The measured ionization energy of yttrium (Y) is 6.22 eV.

The ionization energy of the zirconium (Zr) atom is 6.63 eV.

The measured ionization energy of niobium (Nb) is 6.76 eV.

For molybdenum (Mo), the ionization energy is 7.09 eV.